First-principles data

Compound; Symmetry; Case; expt.; Method; Remark; Volume [Å³ per atom]
Al5Sn; Cmmm; -; -; r²SCAN+D3(BJ); -; 17.4
Chevrel-phase SrMo6S8; -; -; volume 18.84 Å³/atom (diffraction); r²SCAN; -; 19.4
CdZn2Se3; Cc; -; -; r²SCAN+rVV10; -; 24.3
K2Pd3Te4; Fmmm; -; -; GGA-PBEsol; -; 28.9
hcp Lu; -; -; volume 29.69 Å³/atom (diffraction); rVV10; -; 28.7
Ce3Pu2O9; I-4m2; -; -; r²SCAN+U; -; 14.6
Au4In2Bi3; C2/m; -; -; r²SCAN+rVV10; -; 24.5
Cd6SSeTe4; P3m1; -; -; DFT-LDA; -; 24.6
Ta2Ni3Se8; Pbam; -; -; r²SCAN; -; 21.6
Ta4Ni25; I-43m; -; -; r²SCAN; -; 11.4
Sr2N2Cl; C2/c; -2% biaxial strain in the (001) plane; -; MACE-MPA-0 (machine-learned potential); -; 20.2
HgWI6; P-3; -; -; r²SCAN+rVV10; -; 42.7
Hf10VSnSb4; I422; -; -; r²SCAN; -; 21.2
Li2Al2GeTe6; C2; -; -; r²SCAN+rVV10; -; 30.6
Zr6Fe2Pt; Immm; -; -; r²SCAN; -; 19.4
TiTe; Pnma; -; TiTe (P63/mmc): volume 20.34 Å³/atom (diffraction); MACE-MPA-0 (machine-learned potential); -; 21.4
Ge6S3Se2Te; Cm; -; -; PET-OMAD-S (machine-learned potential); -; 21.8
HoNi5Si3; Pnma; -; -; r²SCAN; -; 12.7
Ru2Si; P-62m; -; -; r²SCAN; -; 13.4
Al17O21N3; P1; -; -; r²SCANh; -; 9.1
NiNb2O6; C2/c; -; NiNb2O6 (Pbcn): volume 11.09 Å³/atom (diffraction); r²SCAN+U; -; 14.7
Ti0.25Cr0.75B2; P6/mmm; random substitutional alloy; -; r²SCAN; -; 8.0
Pd3PtCu4; Im-3m; -; -; GGA-PBEsol; -; 13.0
C8H14N2O9; P21; -; -; r²SCAN+rVV10; -; 8.1
YRh6In5; Cmmm; -; -; r²SCAN; -; 16.9
NaLiTa2O6; R3; R3 order with 50% unlike pairs; -; r²SCAN; -; 12.2
NiSe2I; C2/m; -; -; r²SCAN+rVV10; -; 26.3
WFe2Ni; P4/mmm; +1.6% biaxial strain in the (001) plane; -; DFT-LDA; doubtful; 11.2
CaMgBiCl; R-3m; -; -; PBEsol+D3(BJ); -; 26.7
SrPuBr6; R-3; -; -; r²SCAN+U; -; 36.4
2H-CuGaO2; -; +1% uniaxial strain along [0001]; unstrained CuGaO2 (R-3m): volume 11.32 Å³/atom (diffraction); GGA-PBEsol; -; 11.0
La2Fe14B; P42/mnm; -; -; r²SCAN; -; 14.1